amorphous Ag13Ge16Te71 (at.%)
functional: r2SCAN+rVV10
remark: a learned potential made the glass; this method failed its lab check; its conductivities tend to be low
Allen-Feldman thermal conductivity (100 K): 0.144 W/(m K)
Allen-Feldman thermal conductivity (150 K): 0.149 W/(m K)
Allen-Feldman thermal conductivity (200 K): 0.151 W/(m K)
Allen-Feldman thermal conductivity (250 K): 0.152 W/(m K)
Allen-Feldman thermal conductivity (400 K): 0.153 W/(m K)
Allen-Feldman thermal conductivity (500 K): 0.153 W/(m K)

B2S2O9 [C2, monoclinic], calculated at 600 K
functional: r2SCAN+rVV10
frequency below which heat is carried in 100 nm grains (50%): 138 cm-1
frequency below which heat is carried in 100 nm grains (90%): 536 cm-1

In3Zn3La2 [Pmmm, orthorhombic]
functional: r²SCAN
resistivity times mean free path along worst axis: 27.9 ×10⁻¹⁶ Ω m²

AlAuS2 [C2/c, monoclinic], ε_biax = +1.5% in the (001) plane, all other strains zero
functional: r²SCAN
lowest optical phonon at the zone centre (negative if imaginary): 55.48 cm⁻¹
mean electronic relative permittivity: 7.623
long-wavelength refractive index (mean over directions): 2.761

HoNa2SbS4 [P2/m, monoclinic]
functional: r2SCAN shifted to the HSE06 gap
refractive index at 589 nm (nearly perpendicular to the ab plane): 2.67
refractive index at 589 nm (along b): 3.03
refractive index at 589 nm (at 5° from a): 3.08

Ta2O5 (110) covered by Nb (110), fit 3
functional: r2SCAN+rVV10 with HSE06 band edges
remark: this method failed a lab check: a barrier's change between two metals on one substrate
electron barrier: 0.430 eV
hole barrier: 4.26 eV

CrB-type tantalum monoboride
functional: HSE06+SOC
undoped Seebeck coefficient (c, 300 K): -11 μV/K
undoped Seebeck coefficient (c, 600 K): -21 μV/K
undoped Seebeck coefficient (c, 900 K): -28 μV/K

HfMgY2O6 [P2_1/c, monoclinic], (010) face, outermost layer 2 O, subsurface YO, from the bulk band edges
functional: HSE06
surface ionization energy: 7.29 eV

AgCs2I [R3m, rhombohedral]
functional: HSE06
formation energy: -0.80 eV per atom

Ir3MgSc4 [R-3m, rhombohedral]
functional: r²SCAN
mean Bader charge (Sc): 1.55 e
mean Bader charge (Mg): 1.41 e
mean Bader charge (Ir): -2.53 e

Ga3In4ZnBa2 [P-4m2, tetragonal]
functional: r²SCAN
plasma frequency: 3.95 eV
rms Fermi velocity: 7.41 ×10⁵ m/s
resistivity times mean free path: 25.1 ×10⁻¹⁶ Ω m²
lowest plasma frequency: 2.64 eV
highest plasma frequency: 4.46 eV
resistivity times mean free path along best axis: 20.3 ×10⁻¹⁶ Ω m²

Rh3Ca2Sb [R-3m, rhombohedral]
functional: r²SCAN
formation energy: -0.69 eV per atom

alpha-HoSF, electron carriers
functional: HSE06
Seebeck coefficient at 600 K (doping 1e+18 per cm³): -467 μV/K
Seebeck coefficient at 600 K (doping 1e+19 per cm³): -272 μV/K
Seebeck coefficient at 600 K (doping 1e+20 per cm³): -105 μV/K

AgPd2Mo [P4/mmm, tetragonal]
functional: r²SCAN
resistivity times mean free path along worst axis: 11.7 ×10⁻¹⁶ Ω m²

ZnPt8Rh2 [C2/m, monoclinic]
functional: r²SCAN
site moments (Rh): 0.41 μB

BaLaAgS3 [Cmcm], holes
functional: r2SCAN+SOC
Seebeck coefficient at 600 K (doping 1e+18 per cm³): 696 μV/K
Seebeck coefficient at 600 K (doping 1e+19 per cm³): 499 μV/K
Seebeck coefficient at 600 K (doping 1e+20 per cm³): 307 μV/K
Seebeck coefficient at 600 K (doping 1e+21 per cm³): 141 μV/K

CuTi3V2(PO4)6 [P1]
functional: r2SCAN+U
elastic constant (C44): 55.0 GPa
elastic constant (C55): 58.9 GPa
elastic constant (C66): 60.1 GPa
elastic constant (C14): 1.2 GPa
elastic constant (C15): -15.4 GPa
elastic constant (C16): -7.5 GPa

C4H6N2O3 [P2_12_12_1, orthorhombic]
functional: r2SCAN+rVV10
nearest neighbours (H–O): 1.04 Å
nearest neighbours (C–H): 1.08 Å
nearest neighbours (C–O): 1.22 Å
nearest neighbours (O–N): 1.26 Å
nearest neighbours (N–N): 1.27 Å

AlCo2NaF8 [P2/m, monoclinic]
functional: r2SCAN+U
mean Bader charge (Na): 0.90 e
mean Bader charge (Co): 1.57 e
mean Bader charge (Al): 2.64 e
mean Bader charge (F): -0.83 e

SrMgSb [I4/mmm]
functional: MACE-MPA-0 (machine-learned potential)
bulk modulus: 39 GPa

ScAlWO6 [P312]
functional: GGA-PBEsol
elastic Debye temperature: 584.1 K

Ba6NiAg2 [P21/c]
functional: r²SCAN
states at the Fermi level: 0.75 per eV per atom

Fm-3m VH2(110) on I4/mmm Ba2ZnN2(110)
functional: r2SCAN+rVV10
remark: this method failed a lab check: work of separation
work of separation: 1.64 J/m²

Bi2CoO6 [P-31m, trigonal], +1.6% axial strain in the [0001] direction
functional: GGA-PBEsol
remark: doubtful: two programs disagree under PBEsol
density of states within about 0.2 eV of the Fermi level: 0.480 states/eV per atom
spin polarisation near the Fermi level: -59.92 %
largest spin moment on one atom: 2.368 μB
uniaxial stress, positive in tension: 0.829 GPa

CaPd4Ag [F-43m], (111) surface, ending in half a plane of Ag over Pd and, on the other side, ending in half a plane of Ag over 3 Pd
functional: r²SCAN
mean surface energy: 1.29 J/m²
mean tensile surface stress averaged over directions: 0.9 N/m

calcium magnesium silicide [F-43m, cubic]
functional: PBEsol+D3
calculated smallest direct gap: 1.059 eV
experimental value: CaMgSi (Pnma): band gap = 0.26 eV (photoemission)

ScRbO2 [P6_3/mmc, hexagonal], [1-100] axis strained by +2%, remaining dimensions unchanged
functional: HSE06
calculated smallest direct gap: 5.485 eV
energy relative to the unstrained cell: 3.962 meV/atom
uniaxial stress, positive in tension: 4.251 GPa

Sr2Pd2In3 [C2/m]
functional: r²SCAN
field gradient Vzz (Sr): -6.42 ×10²¹ V/m²
field gradient's asymmetry (Sr): 0.44
quadrupole coupling size (Sr): 47.3 MHz
highest NQR line (Sr): 7.76 MHz
field gradient Vzz (Pd): 7.98 ×10²¹ V/m²
field gradient's asymmetry (Pd): 0.31

V7SrO12 [C2/m, monoclinic]
functional: r2SCAN+U
states at the Fermi level: 0.17 per eV per atom

AlCu5Pd4 [R-3m, rhombohedral]
functional: r2SCAN+rVV10
magnetic moment: 0.00 μB per atom

Ba3YFe2O9 [P-3m1]
functional: r2SCAN+U
mean Bader basin volume (Ba): 21.2 Å³
mean Bader basin volume (Y): 11.6 Å³
mean Bader basin volume (Fe): 6.9 Å³
mean Bader basin volume (O): 12.6 Å³

NpAg5O5 [C2/m, monoclinic]
functional: HSE06
calculated band gap: 0.21 eV